Computed values

r²SCAN predicts that MnScInS4 (Imma) (remark: may be too low, without LO-TO splitting) has a frequency of the highest phonon mode of 381 1/cm. r²SCAN+rVV10 gives Al2 Mg2 Se3 Te2 (P-3m1) a shear modulus μ of 20 GPa and a modulus of elasticity in tension of 50 GPa. r²SCAN gives O5 Sn1 Sr2 Zn1 (Cmc2_1) a band gap Eg neglecting spin-orbit coupling (r2SCAN) of 2.36 eV. r²SCAN predicts that O1 Si2 Sr6 (P2_1/c) has a bulk modulus B0 of 29 GPa. r²SCAN+rVV10 gives Au1 Ga5 Te8 (P-42m) a DOS effective mass md* of the conduction band of 0.21 m_0, a Nc at room temperature of 2.5e+18 cm^-3, an E_CB2 − E_CB1 of 0.00 eV, a hole effective mass of 0.69 m_0, a valence-band density-of-states effective mass of 2.7 m_0 and an effective density of states in the valence band at room temperature of 1.1e+20 cm^-3. PBEsol+DMFT predicts that Cu2 Ni7 (P-62m) has a calculated band gap of 0.00 eV. HSE gives Cu2CdSiSe4 (Pmn21) (+1% uniaxial strain along [010]) a longest Se–neighbour distance in the first coordination sphere of 2.684 Å and an average lateral strain of -0.292 %. r²SCAN predicts that Ba1 Co1 Ga3 (Pm-3m) has a Ga 4p electron count per atom (filled states) of 2.2 and an EF-referenced center of mass of the occupied Ga 4p partial DOS of -3.11 eV. r²SCAN predicts that EuC2 (C2/c) has a partial DOS of Eu 5d states at EF per eV and Eu atom of 0.057, a partial DOS of Eu 4f states at EF per eV and Eu atom of 1.76 and a partial DOS of C 2p states at EF per eV and C atom of 0.030. r²SCAN+rVV10 gives Pd3Te2(110) [Cmcm] on RbLuS2(0001) [R-3m] a minimum distance across the interface d_min of 3.36 Å and an interfacial dipole of 3.43 eV. PET-OMat-S (machine-learned potential) gives C1 N1 Ru1 Ti1 (Amm2) a V/N of 9.9 Å^3/atom. r²SCAN gives Ca2MgAl (P4/mmm) a bare Drude plasma energy of 4.74 eV, a minimum unscreened plasma energy over polarizations of 4.54 eV, a lowest plasmon frequency of 10.89 eV, a localised surface plasmon Q factor (−ε1/ε2) for 633 nm light of 0.60, an αs (opaque sample) of 33 % and a visible light transmittance of a 10 nm film of 36 %. r²SCAN+rVV10 predicts that Bi2 Ca1 Eu1 Rb2 (P-4m2) has a maximum spin moment within an atomic sphere of 6.94 Bohr magnetons. r²SCAN predicts that Ge4 Ir2 Y3 (C2/m) has an interband part of Im ε(ω) at a photon energy of 3 eV of 12 and an interband part of Im ε(ω) at a photon energy of 5 eV of 11. r²SCAN predicts that Y3Ni4P4 (Immm) has an interband part of Im ε(ω) at a photon energy of 0.5 eV of 50, an interband part of Im ε(ω) at a photon energy of 0.75 eV of 30, an interband part of Im ε(ω) at a photon energy of 1 eV of 27, an interband part of Im ε(ω) at a photon energy of 1.25 eV of 21, an interband part of Im ε(ω) at a photon energy of 1.5 eV of 16 and an interband part of Im ε(ω) at a photon energy of 2 eV of 13. r²SCAN gives YAg2Ga (P63/mmc) an interband part of Im ε(ω) at a photon energy of 3 eV of 12 and an interband part of Im ε(ω) at a photon energy of 5 eV of 7.0. vdW-DF2 predicts that Ge3 Pb6 Sn1 (I-4m2) has a DOS near EF (about ±0.2 eV) of 0.289 states/eV per atom. r²SCAN predicts that Ti2Ir3Pt3 (Pmmm) has a ρ × λ (worst axis) of 15.8 ×10⁻¹⁶ Ω m². r²SCAN+U predicts that Fe1 La2 Mn1 O6 (C2/m) has a calculated derivative of the smallest direct gap with respect to ln V of 3.39 eV, a log-log slope of magnetic moment versus volume of 0.18 and a bulk modulus of elasticity of 161 GPa. r²SCAN predicts that Sc4CoCu2 (Cmmm) has a ρ × λ (worst axis) of 27.3 ×10⁻¹⁶ Ω m². r²SCAN predicts that Ta13 W3 (Amm2) has a λ_dip (reflectance) of 570 nm and a reflectance R(λ_dip) of 44 %. r²SCAN gives Zr2RuPdBi2 (I-42d) (at 300 K) a wavenumber below which vibrational modes carry 50% of the heat current of 50 1/cm and a wavenumber below which vibrational modes carry 90% of the heat current of 89 1/cm. r²SCAN gives ThZr2O6 (P-31m) a volumetric mass density of 6.59 g/cc, an energy relative to the most stable decomposition products of 128 meV/atom and a cohesive energy Ec of 7.58 eV atom⁻¹. r²SCAN+rVV10 predicts that Ag1 Te2 Tl3 (P2_1/c) has a V/N of 30.6 Å^3/atom. In the lab, Ag1 Te2 Tl3 (P21/c) shows a volume of 30.15 Å³/atom (diffraction). r²SCAN gives half-Heusler HfRhSb an energy above hull (E_hull) of 0.0 meV/atom, a cohesive energy Ec of 5.84 eV atom⁻¹, a volumetric mass density of 10.89 g/cc and a ΔEf with SOC of -1.053 eV atom⁻¹. r²SCAN+rVV10 predicts that Rb1 Tb1 Te2 (R-3m) has a ΔEf of -1.66 eV atom⁻¹. r²SCAN+rVV10 predicts that La1 Se4 Sr3 (Cmmm) has a calculated band gap of 0.00 eV. r²SCAN predicts that BaPm2PdO5 (P4/mbm) has a mh* (ab plane) of 4.3 m_0 and a hole effective mass along the c axis of 3.1 m_0. r²SCAN+rVV10 with HSE06 band edges predicts that Cd on Cu's site in CuCdAlTe3 (Cm) (in the growth that favours it most) has a charge-state +1 formation energy (EF at the VB maximum) of -0.10 eV, a charge-state 0 formation energy (EF at the VB maximum) of 1.39 eV and a charge-state -1 formation energy (EF at the VB maximum) of 3.19 eV. GGA-PBEsol gives Re3 S4 Te4 Ti1 (R3m) a V/N of 21.4 Å^3/atom. GGA-PBEsol gives C1 Mo2 (P-3m1) ((10-10)-plane biaxial strain: -0.75%) a minimum optical phonon frequency ω_min at the Γ point (imaginary modes negative) of 204.7 1/cm. DD-r²SCANH predicts that zinc-blende CdS (+2.4% strain applied along the [111] axis) has a calculated minimum direct band gap of 2.532 eV. Measurements on unstrained CdS (sphalerite, F-43m) find a band gap of 2.42 eV (298 K).